DFT results

formula	symmetry	system	theory	result	experiment
Al3Rh	P63/mmc, No. 194	-	r²SCAN	elastic stiffness coefficient c33 324.2 GPa; elastic stiffness coefficient c44 58.29 GPa; Poisson's ratio (Voigt–Reuss–Hill average) 0.300; v_L (polycrystal) 6.910 km/s; S-wave velocity of the polycrystalline material 3.692 km/s; Debye temperature Θ_D from the average sound velocity 496.1 K	-
InAuPd2	P4/mmm, No. 123	-	HSE06	elastic stiffness coefficient c33 198.3 GPa; elastic stiffness coefficient c44 75.79 GPa; Poisson's ratio (Voigt–Reuss–Hill average) 0.331; v_L (polycrystal) 4.116 km/s; S-wave velocity of the polycrystalline material 2.069 km/s; Debye temperature Θ_D from the average sound velocity 270.6 K	-
PbSnCa2AsP	P4mm, No. 99	(1,1) superlattice	PBEsol	elastic stiffness coefficient c33 85.25 GPa; elastic stiffness coefficient c44 19.76 GPa; Poisson's ratio (Voigt–Reuss–Hill average) 0.267; v_L (polycrystal) 3.845 km/s; S-wave velocity of the polycrystalline material 2.169 km/s; Debye temperature Θ_D from the average sound velocity 241.1 K	-
Sr4PBiO	I4mm, No. 107	-	PBEsol	elastic stiffness coefficient c33 77.96 GPa; elastic stiffness coefficient c44 25.32 GPa; Poisson's ratio (Voigt–Reuss–Hill average) 0.235; v_L (polycrystal) 4.038 km/s; S-wave velocity of the polycrystalline material 2.376 km/s; Debye temperature Θ_D from the average sound velocity 256.6 K	-
rutile-type MnF2	-	-	HSE06	elastic stiffness coefficient c33 167 GPa; elastic stiffness coefficient c44 29.8 GPa; elastic stiffness coefficient c66 69.9 GPa	C33 165.3 GPa (295 K, average of earlier room-temperature measurements), C44 30 GPa (rutile, single crystal, ultrasonic light diffraction), C66 69.7 GPa (295 K, average of earlier room-temperature measurements)
Ga4InP2As3	I-4m2, No. 119	-	r²SCAN	elastic stiffness coefficient c33 118.1 GPa; elastic stiffness coefficient c44 59.06 GPa; Poisson's ratio (Voigt–Reuss–Hill average) 0.243; empirically estimated Vickers hardness 6.989 GPa; v_L (polycrystal) 5.243 km/s; S-wave velocity of the polycrystalline material 3.056 km/s	-
alpha-PbCsCl3	-	-	optB86b-vdW	elastic stiffness coefficient c33 59.7 GPa; elastic stiffness coefficient c44 5.3 GPa; elastic stiffness coefficient c66 5.3 GPa	C44 5.04 GPa (by ultrasound)
CaLiBN2	I-4m2, No. 119	-	PBEsol	elastic stiffness coefficient c33 95.17 GPa; elastic stiffness coefficient c44 5.34 GPa; Poisson's ratio (Voigt–Reuss–Hill average) 0.412; v_L (polycrystal) 6.696 km/s; S-wave velocity of the polycrystalline material 2.586 km/s; Debye temperature Θ_D from the average sound velocity 347.1 K	-
Ge4PbC3	P3m1, No. 156	-	LDA	elastic stiffness coefficient c33 291.2 GPa; elastic stiffness coefficient c44 56.28 GPa; Poisson's ratio (Voigt–Reuss–Hill average) 0.263; v_L (polycrystal) 5.229 km/s; S-wave velocity of the polycrystalline material 2.964 km/s; Debye temperature Θ_D from the average sound velocity 394.6 K	-
half-Heusler SnNiTi	F-43m, No. 216	-	vdW-DF-cx	elastic stiffness coefficient c33 241 GPa; elastic stiffness coefficient c44 69.7 GPa; elastic stiffness coefficient c66 69.7 GPa	-
SnSi4C5	I-4m2, No. 119	-	PBEsol	elastic stiffness coefficient c33 339.1 GPa; elastic stiffness coefficient c44 193.1 GPa; Poisson's ratio (Voigt–Reuss–Hill average) 0.194; empirically estimated Vickers hardness 23.39 GPa; v_L (polycrystal) 9.777 km/s; S-wave velocity of the polycrystalline material 6.026 km/s	-
Cu2CeSi2	I4/mmm, No. 139	-	AM05	elastic stiffness coefficient c33 210 GPa; elastic stiffness coefficient c44 99.2 GPa; elastic stiffness coefficient c66 75.8 GPa	-
Be3Mn4Si3O12S	P-43n	-	BLYP	elastic stiffness coefficient c33 157 GPa; elastic stiffness coefficient c44 54.1 GPa; elastic stiffness coefficient c66 54.1 GPa	-
AlGaSrSe4	P4/nbm, No. 125	-	Hartree-Fock	elastic stiffness coefficient c33 96.83 GPa; elastic stiffness coefficient c44 16.57 GPa; Poisson's ratio (Voigt–Reuss–Hill average) 0.247; v_L (polycrystal) 3.575 km/s; S-wave velocity of the polycrystalline material 2.071 km/s; Debye temperature Θ_D from the average sound velocity 219.5 K	-
Pt2Sc3Mg	P4/mmm, No. 123	-	r²SCAN	elastic stiffness coefficient c33 103.4 GPa; elastic stiffness coefficient c44 53.98 GPa; Poisson's ratio (Voigt–Reuss–Hill average) 0.282; v_L (polycrystal) 4.422 km/s; S-wave velocity of the polycrystalline material 2.435 km/s; Debye temperature Θ_D from the average sound velocity 301.4 K	-
AgScMg4	P4/mmm, No. 123	-	PBEsol	elastic stiffness coefficient c33 56.46 GPa; elastic stiffness coefficient c44 49.52 GPa; Poisson's ratio (Voigt–Reuss–Hill average) 0.266; v_L (polycrystal) 5.064 km/s; S-wave velocity of the polycrystalline material 2.858 km/s; Debye temperature Θ_D from the average sound velocity 343.5 K	-
w-AlN	-	-	PBE0	elastic stiffness coefficient c33 380 GPa; elastic stiffness coefficient c44 123 GPa; elastic stiffness coefficient c66 134 GPa	C33 395 GPa (hexagonal, single crystal, 298 K), C44 118 GPa, C66 131 GPa (single crystal, ultrasonic pulse-echo)
eitelite Na2MgC2O6	-	-	LDA	elastic stiffness coefficient c33 115 GPa; elastic stiffness coefficient c44 26.7 GPa; elastic stiffness coefficient c66 71.2 GPa	-
PbFeO4B	Pnma, No. 62	-	r2SCAN+U	elastic stiffness coefficient c33 115 GPa; elastic stiffness coefficient c44 70.5 GPa; elastic stiffness coefficient c66 48.3 GPa	-
MgSr2Ba	P4mm, No. 99	-	r²SCAN	elastic stiffness coefficient c33 18.42 GPa; elastic stiffness coefficient c44 11.75 GPa; ω_max(Γ) of the simulation cell 163.5 cm⁻¹; Poisson's ratio (Voigt–Reuss–Hill average) 0.231; v_L (polycrystal) 2.995 km/s; S-wave velocity of the polycrystalline material 1.771 km/s	-
Ru2SrGeP	I4mm, No. 107	-	HSE06	elastic stiffness coefficient c33 85.43 GPa; elastic stiffness coefficient c44 63.15 GPa; Poisson's ratio (Voigt–Reuss–Hill average) 0.171; v_L (polycrystal) 5.011 km/s; S-wave velocity of the polycrystalline material 3.156 km/s; Debye temperature Θ_D from the average sound velocity 393.3 K	-
Nb6ZnBi2	P-62m	-	PBEsol	elastic stiffness coefficient c33 202.4 GPa; elastic stiffness coefficient c44 53.83 GPa; Poisson's ratio (Voigt–Reuss–Hill average) 0.348; v_L (polycrystal) 4.543 km/s; S-wave velocity of the polycrystalline material 2.192 km/s; Debye temperature Θ_D from the average sound velocity 274.6 K	-